First-principles data

rutile-type cobalt(II) fluoride by revPBE+D3 (remark: D3 may have made this false) => Co spin moment 2.53 μ_B [experimental value: ordered moment = 2.57 μB (for Co, at a low temperature)]